Reported measurements

| compound | cell volume, experimental |
|---|---|
| K4ThMo4O16 (I41/a, 100 atoms per cell, 293 K, diffraction) | 1754 Å³, or 17.54 Å³ per atom |
| SiI3 (R-3, hexagonal axes, Z = 6, single crystal, 173 K, single-crystal X-ray diffraction) | 981.7 Å³, or 40.90 Å³ per atom |
| TiOsP (P-62m, Z = 3, powder X-ray diffraction) | 124 Å³, or 13.78 Å³ per atom |
| CoSb2O4 (PbPb2O4 type, P42/mbc, 28 atoms per cell) | 428.7 Å³, or 15.31 Å³ per atom |
| TiCuNi2 (alloy, I4/mmm, Z = 2) | 97.26 Å³, or 12.16 Å³ per atom |
| FeS (P63/mmc, 4 atoms per cell, diffraction) | 57.87 Å³, or 14.47 Å³ per atom |
| MgB2 (AlB2 type, P6/mmm, 3 atoms per cell, 298 K) | 29.02 Å³, or 9.67 Å³ per atom |
| LaOI (PbFCl type, P4/nmm, 6 atoms per cell) | 156.7 Å³, or 26.11 Å³ per atom |
| PbO (P4/nmm, Z = 2, 300 K, diffraction) | 79.52 Å³, or 19.88 Å³ per atom |
| H9C6Cl3O (P21/c, 76 atoms per cell, 178 K, diffraction) | 933.9 Å³, or 12.29 Å³ per atom |
| Ag8SnSe6 (Pmn21, Z = 2) | 684 Å³, or 22.80 Å³ per atom |
| C2H3O4N2 (P-1, Z = 4, 297 K, diffraction) | 462.8 Å³, or 10.52 Å³ per atom |
| MgTiO3 (R-3, hexagonal axes, Z = 6, diffraction) | 307.4 Å³, or 10.25 Å³ per atom |
| KAl3(SO4)2(OH)6 (alunite, R-3m, hexagonal axes, Z = 3, synthesized at 250 C, 104% of stoichiometric water) | 732 Å³, or 9.38 Å³ per atom |
| Fe2Sc (MgNi2 type, P63/mmc, Z = 8, high-temperature phase) | 349 Å³, or 14.54 Å³ per atom |
| CsHgCl3 (perovskite, Pm-3m, 5 atoms per cell, cubic perovskite cell) | 161.9 Å³, or 32.38 Å³ per atom |
| Nb3Al (A15, Pm-3n, Z = 2, pressed powder fired in helium) | 139.6 Å³, or 17.44 Å³ per atom |
| AgAs3H2O9 (P-1, Z = 2, 293 K, diffraction) | 354.8 Å³, or 11.83 Å³ per atom |
| SnNSm3 (cubic antiperovskite, Pm-3m, Z = 1) | 116.5 Å³, or 23.29 Å³ per atom |
| GdClO (P4/nmm, 6 atoms per cell, powder X-ray diffraction) | 103.1 Å³, or 17.18 Å³ per atom |
| TlSr2CaCu2O7 (P4/mmm, Z = 1) | 174.6 Å³, or 13.43 Å³ per atom |
| LiEuAsS3 (P21/c, 24 atoms per cell, 100 K, diffraction) | 517.2 Å³, or 21.55 Å³ per atom |
| In2Te3 (α, ordered-vacancy zincblende type, F-43m, Z = 36, probably mixture of two ordered phases) | 6317 Å³, or 35.10 Å³ per atom |
| Sr4OCl6 (hexagonal, P63mc, 22 atoms per cell, X-ray diffraction) | 554.1 Å³, or 25.19 Å³ per atom |
| DySb (NaCl type, Fm-3m, Z = 4) | 233.1 Å³, or 29.13 Å³ per atom |
| EuIn4Au2 (Pnma, 28 atoms per cell, 293 K, diffraction) | 647.4 Å³, or 23.12 Å³ per atom |
| YPO4 (tetragonal, I41/amd, 24 atoms per cell) | 287.6 Å³, or 11.98 Å³ per atom |
| KSnAs (P63mc, Z = 2, diffraction) | 186.8 Å³, or 31.13 Å³ per atom |
| FeGe (cubic B20, P213, 8 atoms per cell, 295 K, powder X-ray diffraction) | 103.8 Å³, or 12.97 Å³ per atom |
| KVF3 (Pm-3m, Z = 1, diffraction) | 70.5 Å³, or 14.10 Å³ per atom |
| CaCoSi (P4/nmm, 6 atoms per cell, X-ray diffraction) | 112.1 Å³, or 18.69 Å³ per atom |
| C3H9NBr2 (P21/c, Z = 4, 296 K, diffraction) | 706.9 Å³, or 11.78 Å³ per atom |